For rhodium, the first ionization potential is 7.46 eV.

The element beryllium has a first ionization potential of 9.32 eV.